Simulation summary

ordered Ba1.5Sr0.5Pt [C2/m] by r2SCAN+rVV10 → ΔE_hull 14 meV atom⁻¹, crystal binding energy relative to isolated atoms 4.13 eV atom⁻¹, DOS(EF) 0.42 per eV per atom, unrenormalized Sommerfeld coefficient γ0 2.94 mJ/(mol K²), density 5.76 g/cc, spin-orbit-corrected formation energy per atom -0.605 eV atom⁻¹
FeNiTe2 [P-4m2] by r2SCAN+rVV10 → ΔE_hull 58 meV atom⁻¹, crystal binding energy relative to isolated atoms 3.84 eV atom⁻¹, DOS(EF) 0.82 per eV per atom, unrenormalized Sommerfeld coefficient γ0 7.68 mJ/(mol K²), density 6.81 g/cc, spin-orbit-corrected formation energy per atom -0.121 eV atom⁻¹
cubic vanadium(III) nitride (VN) by r²SCAN → ΔE_hull 132 meV atom⁻¹, crystal binding energy relative to isolated atoms 5.95 eV atom⁻¹, DOS(EF) 0.80 per eV per atom, unrenormalized Sommerfeld coefficient γ0 3.78 mJ/(mol K²), density 6.05 g/cc [measured: cohesive energy = 6.395 eV per atom (NaCl type), Sommerfeld coefficient = 8.6 mJ/(mol K²) (B1, low-temperature specific heat), density = 6.13 g/cm³ (rock-salt (B1), theoretical density from lattice constant)]
a-In-Sn-Zr-O (cation ratio In:Sn:Zr = 47:30:23) by r2SCAN+rVV10 (remark: a learned potential made the glass) → vibrational entropy at 300 K 2.50 k_B per atom, ZPE 64.6 meV atom⁻¹
As2Sb3TeY6 [C2/m] by r2SCAN+rVV10 → ΔE_hull 25 meV atom⁻¹, crystal binding energy relative to isolated atoms 5.18 eV atom⁻¹, DOS(EF) 0.18 per eV per atom, unrenormalized Sommerfeld coefficient γ0 5.0 mJ/(mol K²), density 5.88 g/cc, spin-orbit-corrected formation energy per atom -1.587 eV atom⁻¹
ordered PtS0.5Se0.5 [P-4m2] by GGA-PBEsol → lowest zone-center optical phonon frequency (negative if imaginary) 97.47 cm^-1, mean linear thermal expansivity at 300 K 3.315 ppm/K, α⊥c(300 K) 1.481 ppm/K, linear expansion coefficient α∥c at 300 K 6.983 ppm/K, mean Gruneisen parameter ⟨γ⟩ (300 K) 0.643, Cp at 300 K 45.08 J/(mol K)
AgBiBr6Tl [P-31c] by r2SCAN+rVV10 → ΔE_hull 54 meV atom⁻¹, crystal binding energy relative to isolated atoms 2.54 eV atom⁻¹, DOS(EF) 0.61 per eV per atom, unrenormalized Sommerfeld coefficient γ0 12.96 mJ/(mol K²), density 5.66 g/cc, spin-orbit-corrected formation energy per atom -0.594 eV atom⁻¹
Fe4Ni15Sn [P4/mmm] by r²SCAN → ΔE_hull 13 meV atom⁻¹, crystal binding energy relative to isolated atoms 4.70 eV atom⁻¹, DOS(EF) 0.57 per eV per atom, unrenormalized Sommerfeld coefficient γ0 26.8 mJ/(mol K²), density 9.05 g/cc, spin-orbit-corrected formation energy per atom -0.118 eV atom⁻¹
Al3MnNi2Ti3 [P-62m] by r²SCAN → ΔE_hull 129 meV atom⁻¹, crystal binding energy relative to isolated atoms 4.54 eV atom⁻¹, DOS(EF) 0.68 per eV per atom, unrenormalized Sommerfeld coefficient γ0 14.49 mJ/(mol K²), density 5.24 g/cc
C4CoEu2Yb [C2/m] by r²SCAN → ΔE_hull 42 meV atom⁻¹, crystal binding energy relative to isolated atoms 5.41 eV atom⁻¹, DOS(EF) 0.58 per eV per atom, unrenormalized Sommerfeld coefficient γ0 10.96 mJ/(mol K²), density 7.70 g/cc, spin-orbit-corrected formation energy per atom -0.221 eV atom⁻¹
CNNbZr [Pmma] by PBEsol+DMFT → electronic specific heat coefficient Cel/T 1.916 mJ/(mol K²)
Co4Sm3Sn13 [Pm-3n] by r²SCAN (remark: 4f levels left out) → ΔE_hull 37 meV atom⁻¹, DOS(EF) 0.36 per eV per atom, unrenormalized Sommerfeld coefficient γ0 16.8 mJ/(mol K²), density 8.54 g/cc, spin-orbit-corrected formation energy per atom -0.275 eV atom⁻¹
AgErPb [P-62m] by r²SCAN → vibrational entropy at 50 K 30.3 J/(mol K), vibrational entropy at 100 K 69.0 J/(mol K), vibrational entropy at 200 K 117.0 J/(mol K), vibrational entropy at 298 K 146.1 J/(mol K), vibrational entropy at 600 K 198.0 J/(mol K), vibrational entropy at 1000 K 236.1 J/(mol K)
NbCu3 [Fm-3m] by PBEsol+DMFT → electronic specific heat coefficient Cel/T 3.736 mJ/(mol K²)
Al3Co2Ni [I4/mmm] by PBEsol+DMFT → electronic specific heat coefficient Cel/T 14.682 mJ/(mol K²)
FeHf4 [I4/m], (100) surface, t_film = 7.7 Å by PBEsol+DMFT → electronic specific heat coefficient Cel/T 19.285 mJ/(mol K²)
Pd2PtSr2 [Immm] by r²SCAN → ΔE_hull 39 meV atom⁻¹, crystal binding energy relative to isolated atoms 4.21 eV atom⁻¹, DOS(EF) 0.28 per eV per atom, unrenormalized Sommerfeld coefficient γ0 3.35 mJ/(mol K²), density 8.38 g/cc, spin-orbit-corrected formation energy per atom -0.700 eV atom⁻¹
ZnBeTe2 [Pmc21] by r2SCAN+rVV10 → vibrational entropy at 50 K 18.8 J/(mol K), vibrational entropy at 100 K 50.8 J/(mol K), vibrational entropy at 200 K 99.6 J/(mol K), vibrational entropy at 298 K 134.0 J/(mol K), vibrational entropy at 600 K 199.6 J/(mol K), vibrational entropy at 1000 K 249.6 J/(mol K)
Bi3Sr5 [P6_3/mcm] by r2SCAN+rVV10 → ΔE_hull 0.0 meV atom⁻¹, crystal binding energy relative to isolated atoms 3.27 eV atom⁻¹, DOS(EF) 0.05 per eV per atom, unrenormalized Sommerfeld coefficient γ0 0.96 mJ/(mol K²), density 5.84 g/cc, spin-orbit-corrected formation energy per atom -1.074 eV atom⁻¹ [measured: density = 5.77 g/cm³ (Mn5Si3 type, X-ray diffraction)]
CoCuSn [I4mm], pressurized to 8 GPa by PBEsol+DMFT → electronic specific heat coefficient Cel/T 18.900 mJ/(mol K²)
Hf5Ru3 [P4/mmm] by PBEsol+DMFT → electronic specific heat coefficient Cel/T 13.152 mJ/(mol K²)
AlIn2MgSr [I-4m2] by r²SCAN → ΔE_hull 9 meV atom⁻¹, crystal binding energy relative to isolated atoms 2.75 eV atom⁻¹, DOS(EF) 0.23 per eV per atom, unrenormalized Sommerfeld coefficient γ0 2.65 mJ/(mol K²), density 4.66 g/cc
Bi2NiO8U [Cmmm] by r2SCAN+U → ΔE_hull 113 meV atom⁻¹, DOS(EF) 0.15 per eV per atom, unrenormalized Sommerfeld coefficient γ0 4.3 mJ/(mol K²), density 8.32 g/cc, Fermi-level DOS including spin-orbit effects 0.15 per eV per atom
Mn7Ti5 [P-3m1] by r²SCAN → crystal binding energy relative to isolated atoms 3.93 eV atom⁻¹, DOS(EF) 0.65 per eV per atom, unrenormalized Sommerfeld coefficient γ0 18.5 mJ/(mol K²), density 6.02 g/cc
C4NbZr3 [R-3m] by r²SCAN → ΔE_hull 7 meV atom⁻¹, crystal binding energy relative to isolated atoms 7.67 eV atom⁻¹, DOS(EF) 0.25 per eV per atom, unrenormalized Sommerfeld coefficient γ0 4.72 mJ/(mol K²), density 6.85 g/cc
AuLa2Pd [Amm2] by r²SCAN → ΔE_hull 8 meV atom⁻¹, crystal binding energy relative to isolated atoms 4.71 eV atom⁻¹, DOS(EF) 0.93 per eV per atom, unrenormalized Sommerfeld coefficient γ0 8.76 mJ/(mol K²), density 9.02 g/cc, spin-orbit-corrected formation energy per atom -0.880 eV atom⁻¹
Ta5Ga3 [I4/mcm] by r2SCAN, harmonic → r2SCAN ratio of the top to the bottom of the first phonon gap (1 if gapless) 1.09, r2SCAN-calculated energy of zero-point motion 30.3 meV atom⁻¹, vibrational contribution to the entropy at 298 K using the r²SCAN functional 271.2 J/(mol K)
Cu2FeS4Si [I-42m] by r²SCAN → vibrational entropy at 50 K 22.4 J/(mol K), vibrational entropy at 100 K 68.8 J/(mol K), vibrational entropy at 200 K 155.2 J/(mol K), vibrational entropy at 298 K 220.8 J/(mol K), vibrational entropy at 600 K 350.4 J/(mol K), vibrational entropy at 1000 K 450.4 J/(mol K)
Au4BiGa [C2/m] by r²SCAN → ΔE_hull 76 meV atom⁻¹, crystal binding energy relative to isolated atoms 3.14 eV atom⁻¹, DOS(EF) 0.30 per eV per atom, unrenormalized Sommerfeld coefficient γ0 4.32 mJ/(mol K²), density 13.88 g/cc, spin-orbit-corrected formation energy per atom 0.007 eV atom⁻¹
AsCrRh [P-62m] by r²SCAN → ΔE_hull 0.0 meV atom⁻¹, crystal binding energy relative to isolated atoms 4.37 eV atom⁻¹, DOS(EF) 0.35 per eV per atom, unrenormalized Sommerfeld coefficient γ0 2.46 mJ/(mol K²), density 8.51 g/cc [measured: Sommerfeld coefficient = 33 mJ/(mol K²) (at low temperatures, from the heat capacity, on a single crystal)]
GaMo [Pm-3m] by PBEsol+DMFT → electronic specific heat coefficient Cel/T 4.774 mJ/(mol K²)
CoHf2Si2 [C2/m] by r²SCAN → ΔE_hull 0.0 meV atom⁻¹, crystal binding energy relative to isolated atoms 6.20 eV atom⁻¹, DOS(EF) 0.33 per eV per atom, unrenormalized Sommerfeld coefficient γ0 3.90 mJ/(mol K²), density 10.16 g/cc, spin-orbit-corrected formation energy per atom -0.844 eV atom⁻¹